Calculated properties

Formula & Symmetry & Case & Theory & Remark & Result & experiment \\
\hline
CdFr$_2$MgNd$_2$Po$_6$ & No. 11 & - & r2SCAN+rVV10 & - & density 7.12 g cm⁻³; signed distance to the hull of all other phases (positive above) 0 meV per atom & - \\
Bi$_2$Sn$_2$Sr$_5$ & No. 64 & - & r2SCAN+rVV10 & - & total magnetic moment per atom 0.00 μB per atom & - \\
Ni(001) on ZrN(110) (rock salt structure) & - & - & r2SCAN+rVV10 & - & work of separation 3.65 J/m^2; work of adhesion (capped at twice the metal surface energy) 3.65 J/m^2; contact angle θ 75 degrees; equilibrium interface separation d$_{eq}$ 1.98 Å & - \\
O$_4$Rb$_2$Zn$_3$ & No. 15 & - & r2SCAN & - & C$_{46}$ 8.7 GPa & - \\
La$_2$O$_4$Pt & No. 64 & T = 600 K & r2SCAN & - & lattice thermal conductivity (k$_L$) 3.6 W/m-K; κ$_L$ (isotopically pure) 3.6 W/m-K; phonon thermal conductivity for a grain size of 100 nm 3.1 W/m-K; phonon thermal diffusivity 1.4 mm²/s; isochoric heat capacity per unit volume 2.59 MJ/(m³ K); specific-heat-weighted anharmonic phonon linewidth in percent of frequency 7.4 & - \\
Fr4HgSb2 & R-3m & - & r2SCAN+rVV10 & - & energy above hull (E$_{hull}$) 0.0 meV per atom; density 5.72 g cm⁻³; formation energy per atom including spin-orbit coupling -0.555 eV per atom & - \\
AlCuSe$_4$Sn & No. 74 & - & r2SCAN & - & energy above hull (E$_{hull}$) 17 meV per atom; cohesive energy E$_c$ 3.58 eV per atom; density 5.58 g cm⁻³; formation energy per atom including spin-orbit coupling -0.593 eV per atom & - \\
C$_6$H$_5$Cl$_2$N & No. 14 & - & r2SCAN+rVV10 & - & average partial charge on carbon by Bader partitioning 0.11 e; average partial charge on hydrogen by Bader partitioning 0.22 e; average partial charge on nitrogen by Bader partitioning -1.24 e; average partial charge on chlorine by Bader partitioning -0.27 e & - \\
Ga$_4$O$_8$Ti & No. 12 & substitutional Cl impurity at the O site, Wyckoff site 4i, x = 0.44, y = 0, z = 0.08 & r2SCAN with HSE06 band edges & further charges may be stable & ZPL for capture of a valence-band hole (initial charge state 0) 3.48 eV; lattice reorganization energy λ (h⁺ capture, initial q = 0) 0.84 eV; average vibrational quantum for hole capture by a center of charge 0 74 meV; Huang–Rhys factor S (lower bound, hole capture, q = 0) 11.4; classical NMP hole-capture barrier (initial charge state 0) 2.07 eV; photoluminescence peak energy for radiative recombination of a valence-band hole with the defect in charge state 0 2.64 eV & - \\
MgMoN2 & P63/mmc & Al on Mg's site, in the growth that favours it most & r2SCAN with HSE06 band edges & further charges may be stable & midgap formation energy 0.93 eV & - \\
Ba$_2$Cu$_4$Ge$_3$In & No. 115 & - & r2SCAN & - & V/N 20.8 Å³/atom & - \\
La$_3$Ni$_8$Sr & No. 160 & - & r2SCAN & - & formation energy from the elements -0.17 eV per atom & - \\
Li2Mg6Pd & P-3m1 & - & r2SCAN & - & ε$_2$ at 3 eV excluding the intraband (Drude) term 6.3; ε$_2$ at 5 eV excluding the intraband (Drude) term 1.6 & - \\
O$_5$Se$_2$Zn & No. 60 & negative charge carriers (e⁻) & r2SCAN+SOC & - & S (300 K, doping 1e+18 cm⁻³) -562 μV K⁻¹; S (300 K, doping 1e+19 cm⁻³) -364 μV K⁻¹; S (300 K, doping 1e+20 cm⁻³) -176 μV K⁻¹; S (300 K, doping 1e+21 cm⁻³) -37 μV K⁻¹ & - \\
Mg4W2O9 & C2/c & - & r2SCAN+U & - & effective density of states in the valence band at 300 K 2.8e+20 cm^-3; ΔE to next VB (same spin) 0.00 eV; energy distance to the opposite-spin VBM 2.67 eV & - \\
O$_3$SrV & No. 140 & - & r2SCAN+U & - & elastic shear modulus 95.7 GPa; elastic modulus 243 GPa; Poisson's ratio (μ) 0.27; density 5.39 g cm⁻³; hydrostatic bulk modulus 173 GPa; universal elastic anisotropy index 0.13 & O3SrV (Pm-3m): shear modulus = 90 GPa, Young's modulus = 224 GPa \\
Ra3Al2Ge2 & Immm & - & r2SCAN & - & plasma frequency 2.05 eV; rms electron group velocity at E$_F$ 3.86 ×10⁵ m/s; product of resistivity and mean free path 47.2 ×10⁻¹⁶ Ω m²; smallest principal plasma frequency 0.58 eV; largest principal value of ω$_p$ 2.83 eV; resistivity–mean free path product along the best axis 25.7 ×10⁻¹⁶ Ω m² & - \\
BiSbSe$_4$ & No. 12 & - & rev-vdW-DF2 & - & electronic DOS in a window of about ±0.2 eV centered on the Fermi energy 0.429 states/eV per atom & - \\
P$_4$Rh$_4$S$_3$Se & No. 146 & - & HSE06 & - & V/N 15.1 Å³/atom & - \\
CH$_6$CaN$_2$O$_{10}$Re$_2$ & No. 2 & - & HSE06 & - & computed band gap 4.79 eV & - \\
Lu3Cu4Si4 & Immm & - & r2SCAN & - & C$_{44}$ 86.6 GPa; C$_{55}$ 84.7 GPa; C$_{66}$ 109 GPa & - \\
AgCo$_4$Sc$_5$ & No. 123 & - & r2SCAN & - & elastic shear modulus 56.6 GPa; elastic modulus 142 GPa; Poisson's ratio (μ) 0.25; density 5.74 g cm⁻³; hydrostatic bulk modulus 94.7 GPa; universal elastic anisotropy index 0.03 & - \\
Ga$_3$IrSc$_3$ & No. 12 & - & r2SCAN & - & Sc-3d N(E$_F$) per eV per Sc atom 0.63; Ir-5d N(E$_F$) per eV per Ir atom 0.41; Ga-4s N(E$_F$) per eV per Ga atom 0.019; Ga-4p N(E$_F$) per eV per Ga atom 0.37 & - \\
Ti3Mo3RhCu & R3 & - & r2SCAN+SOC & - & V/N 15.0 Å³/atom & - \\